Computed values

gallium dibromide (GaBr₂) (space group Cm) | r2SCAN+rVV10 | unit-cell parameter a 7.976 Å | unit-cell parameter b 9.589 Å | length of lattice vector c 6.301 Å | ρ_calc 3.925 g/cm³ | mean distance to the closest neighbouring atom 2.460 Å | conventional unit cell angle β 126.3 deg; vs experiment: GaBr2 (phase not stated): density 3.471 g/cm³
sodium oxide (Na₂O) (space group R3̄m) | r²SCAN | unit-cell parameter a 3.750 Å | length of lattice vector c 24.16 Å | ρ_calc 2.098 g/cm³ | mean distance to the closest neighbouring atom 2.320 Å | shortest distance between sodium and a neighbouring atom 2.315 Å; vs experiment: Na2O (Fm-3m): density 2.36 g/cm³
orthorhombic germanium monosulfide | vdW-DF2 | unit-cell parameter a 11.420 Å | unit-cell parameter b 3.774 Å | length of lattice vector c 4.728 Å; vs experiment: a = 10.494, b = 3.642, c = 4.305 Å (orthorhombic layered, single crystal, 300 K, single-crystal XRD, on the paper's own axes)
W₅Ag (space group Cmmm), +1% (001) biaxial strain | r²SCAN | unit-cell parameter a 4.598 Å | unit-cell parameter b 9.423 Å | length of lattice vector c 4.529 Å | ρ_calc 17.38 g/cm³ | mean distance to the closest neighbouring atom 2.724 Å | smallest first-neighbour distance of tungsten 2.691 Å
NaBH4 (space group P42/nmc) | DFT-LDA | unit-cell parameter a 4.161 Å | length of lattice vector c 5.665 Å; vs experiment: a = 4.354, c = 5.907 Å (tetragonal, 78 K, body-centred cell, X-ray diffraction)
AuCu3-type YPd₃ | DFT-LDA | unit-cell parameter a 4.016 Å; vs experiment: a = 4.076 Å (ordered Cu3Au type)
Pd₂Al (space group Pnma) | revPBE+D3 | unit-cell parameter a 5.343 Å | unit-cell parameter b 4.040 Å | length of lattice vector c 7.708 Å
K₄Ge(P₂S₆)₂ (space group C2/c) | revPBE+D3 | unit-cell parameter a 11.791 Å | unit-cell parameter b 7.637 Å | length of lattice vector c 23.098 Å | β angle 99.42 deg
C28H24N2O4S4 (space group P-1), at 2 GPa | r2SCAN+D3(BJ) | unit-cell parameter a 4.519 Å | unit-cell parameter b 10.65 Å | length of lattice vector c 12.27 Å | ρ_calc 1.713 g/cm³ | mean distance to the closest neighbouring atom 1.201 Å | smallest first-neighbour distance of hydrogen 1.078 Å
IrRhAl4 (space group C2/m) | r²SCAN | unit-cell parameter a 8.582 Å | unit-cell parameter b 3.558 Å | length of lattice vector c 5.836 Å | ρ_calc 7.984 g/cm³ | mean distance to the closest neighbouring atom 2.617 Å | conventional unit cell angle β 109.8 deg
TiNb₂AlC₃ (space group R3m) | GGA-PBEsol | unit-cell parameter a 3.118 Å | length of lattice vector c 29.13 Å | ρ_calc 6.027 g/cm³ | mean distance to the closest neighbouring atom 2.113 Å
CrAs2 (space group Pnn2) | r²SCAN | unit-cell parameter a 5.412 Å | unit-cell parameter b 6.354 Å | length of lattice vector c 3.095 Å | ρ_calc 6.299 g/cm³ | mean distance to the closest neighbouring atom 2.457 Å | smallest first-neighbour distance of arsenic 2.440 Å
stephanite (Ag₅SbS₄) | revPBE (remark: it relaxed far from the starting structure) | unit-cell parameter a 7.650 Å | unit-cell parameter b 12.982 Å | length of lattice vector c 9.896 Å; vs experiment: a = 7.84, b = 12.47, c = 8.54 Å (diffraction, on the paper's own axes)
foordite tin niobate | optB86b-vdW | unit-cell parameter a 17.167 Å | unit-cell parameter b 4.899 Å | length of lattice vector c 5.584 Å | β angle 91.11 deg; vs experiment: SnNb2O6 (C2/c): a = 17.12 Å (film, 20 nm, X-ray diffraction, on the paper's own axes)
titanium tin carbide MAX phase | rVV10 | unit-cell parameter a 3.195 Å | length of lattice vector c 13.814 Å; vs experiment: a = 3.164, c = 13.69 Å (211 MAX phase, hexagonal, powder, 300 K, synchrotron XRD)
AlIn₃P₂AsSb (space group P1), +2% [010] uniaxial strain | HSE | unit-cell parameter a 5.968 Å | unit-cell parameter b 6.132 Å | length of lattice vector c 7.291 Å | ρ_calc 4.816 g/cm³ | mean distance to the closest neighbouring atom 2.503 Å | smallest first-neighbour distance of arsenic 2.500 Å